Computed values

Heusler Co2TiAl (space group Fm-3m) / PET-OMat (a learned potential that was trained on PBE), at its own relaxed structure and not DFT's / volume: 12.3 Å³ per atom
CaAgTl intermetallic (space group No. 187) / r²SCAN / resistivity times mean free path along worst axis: 16.2 ×10⁻¹⁶ Ω m²
CsSr2OsO5 (space group Immm), 189Os Mössbauer spectrum / r²SCAN / isomer shift against a source of ¹⁸⁹Ir (Os): 0.12 mm/s
BaLaAuTeSe2 (space group No. 63), N incorporated on the Se sublattice / r2SCAN+rVV10 with HSE06 band edges (remark: further charges may be stable) / transition level above valence band (0/-1): 0.21 eV / transition level below conduction band (0/-1): 1.55 eV
PtSnTe (platinum tin telluride) (space group No. 29), N incorporated on the Te sublattice / HSE06 (remark: further charges may be stable) / transition level above valence band (+1/-1): 0.02 eV / transition level below conduction band (+1/-1): 0.15 eV
SnGe (tin germanide) (space group No. 51), at 6 GPa / GGA-PBEsol / density of states within about 0.2 eV of the Fermi level: 0.067 states/eV per atom
Sc2Mg5Zn intermetallic (space group No. 38) / r²SCAN / resistivity times mean free path along worst axis: 16.1 ×10⁻¹⁶ Ω m²
iron oxychloride (space group No. 59) / r2SCAN+U+rVV10 / mean Bader basin volume (Fe): 8.3 Å³ / mean Bader basin volume (O): 12.4 Å³ / mean Bader basin volume (Cl): 28.5 Å³
ScPt3(111)/CaF2(111), lattice match 3 / r2SCAN+rVV10 (remark: this method failed a lab check: work of separation) / work of separation: 0.819 J/m²
TaVGa2 (space group Amm2), +1.6% biaxial strain in the (001) plane, other dimensions held / GGA-PBEsol / lowest optical phonon at the zone centre (negative if imaginary): 67.27 cm⁻¹
Pb7CuTi8O24 (lead copper titanium oxide) (space group No. 99) / r²SCAN (remark: the magnetic order is undecided) / largest atomic moment: 0.62 μB / magnetisation: 0.02 T / lead of parallel spins over the best other order: 0.0 meV per magnetic atom
Y4C2SbP (space group No. 187) / r²SCAN / density of states within about 0.2 eV of the Fermi level: 0.307 states/eV per atom
V2Co4Ni3 intermetallic (space group No. 12) / r²SCAN / states at the Fermi level per eV per atom of its element (V 3d): 0.88 / states at the Fermi level per eV per atom of its element (Co 3d): 1.02 / states at the Fermi level per eV per atom of its element (Ni 3d): 0.70
AlInP2(001) [zincblende (100)]/GaAs(100), lattice match 2 / r2SCAN+rVV10 / shortest distance across: 2.39 Å
4H-aluminum nitride (space group No. 186), at 600 K / r²SCAN / median free path (heat carriers): 55 nm / median speed (heat carriers): 5.9 km/s / median lifetime (heat carriers): 9.3 ps
Er3CuSiS7 (space group No. 173) / r²SCAN (remark: signs depend on the cell's orientation) / ions' part of the Pockels coefficient (r33): -0.73 pm/V / ions' part of the Pockels coefficient (r13): 0.95 pm/V / ions' part of the Pockels coefficient (r51): 0.14 pm/V / ions' part of the Pockels coefficient (r41): -0.01 pm/V
orthorhombic rhodium germanide / BLYP / formation energy: -0.43 eV per atom [measured: formation enthalpy -113.8 kJ/mol (direct synthesis calorimetry)]
xenon (space group No. 194) / HSE06+BSE / binding energy of the lowest direct exciton: 1.522 eV / energy of the lowest bright exciton: 5.861 eV / refractive index at 589 nm with excitons: 1.587 [measured: Xe (solid, Fm-3m): exciton binding energy 1 eV (single crystal, n=1 Frenkel exciton), refractive index 1.443 (at 546.1 nm, solid at the triple point)]
NbGe2 (space group I4/mmm), +0.75% biaxial strain in the (001) plane / vdW-DF2 / density of states within about 0.2 eV of the Fermi level: 0.402 states/eV per atom / mean Fermi velocity: 5.822 10⁵ m/s / energy relative to the unstrained cell: 1.419 meV/atom / mean in-plane stress, positive in tension: 1.657 GPa
LaSnGe2 (space group P4/mmm) / r²SCAN / field gradient Vzz (Ge): 13.0 ×10²¹ V/m² / field gradient's asymmetry (Ge): 0.12 / quadrupole coupling size (Ge): 61.6 MHz / highest NQR line (Ge): 10.3 MHz
RbBe2PH2 (space group No. 63), at 300 K / r²SCAN / cubic forces at classical thermal displacements percent of harmonic: 20 / four phonon percent of heat carrying phonons scattering: 11 / tunnelling percent of conductivity: 3
Sr2Ga2S5 (strontium gallium sulfide) (space group No. 61), (100) surface plane, a half-occupied layer of Sr2S2 termination above Ga, S, S, Ga, S, Sr2S2, S, Ga, S, S, Ga, Sr2S2 and Ga, from the bulk band edges / HSE06 / surface ionization energy: 5.27 eV
CsNaGe2 (cesium sodium germanide) (space group No. 14) / r2SCAN shifted to the HSE06 gap / calculated onset above band gap: 0.26 eV / onset of direct absorption at 10 per μm: 2.11 eV / direct absorption at 589 nm: 9.9 per μm / efficiency of an ideal solar cell 0.5 μm thick by direct absorption: 23.3 %
Rb2Se5 (space group P212121) / HSE06 / calculated least direct gap: 1.69 eV / calculated band gap with spin-orbit coupling: 1.61 eV
strontium sulfate (space group No. 88) / r²SCAN / bulk modulus: 82 GPa [measured: SrSO4 (celestine, Pnma): bulk modulus 81.9 GPa (adiabatic)]
Zr2RuPd (space group P4/mmm) / r²SCAN / electrons per atom (filled shells, Zr 4d): 2.9 / band centre from the Fermi level (filled shells, Zr 4d): -2.80 eV / electrons per atom (filled shells, Ru 4d): 7.4 / band centre from the Fermi level (filled shells, Ru 4d): -2.88 eV / electrons per atom (filled shells, Pd 4d): 9.2 / band centre from the Fermi level (filled shells, Pd 4d): -3.90 eV
Co2Mn3O8 (cobalt manganese oxide) (space group No. 31), at 300 K / r2SCAN+U / frequency below which heat is carried in 100 nm grains (50%): 103 cm-1 / frequency below which heat is carried in 100 nm grains (90%): 246 cm-1
Hf2Nb2C3 (hafnium niobium carbide) (space group No. 12), neutral C vacancy / r²SCAN / change of the net moment by a vacancy: 0.00 μB
Ti5VC6 (titanium vanadium carbide) (space group No. 12) / r²SCAN / vibrational free energy (50 K): 83 meV/atom / vibrational free energy (100 K): 83 meV/atom / vibrational free energy (200 K): 78 meV/atom / vibrational free energy (298 K): 68 meV/atom / vibrational free energy (600 K): 5 meV/atom / vibrational free energy (1000 K): -133 meV/atom
chalcopyrite silver aluminum sulfide / r²SCAN / calculated band gap: 2.50 eV [measured: band gap 3.13 eV (chalcopyrite)]
CoPt2NiAl4 intermetallic (space group No. 47) / PBEsol+DMFT / calculated band gap: 0.00 eV
Ti3Cu3O (space group Fd-3m), (100) surface, ending in Cu2O2 over 2 Cu and, on the other side, ending in 2 Cu over Ti / r²SCAN / mean surface energy: 2.07 J/m² / mean tensile surface stress averaged over directions: 1.3 N/m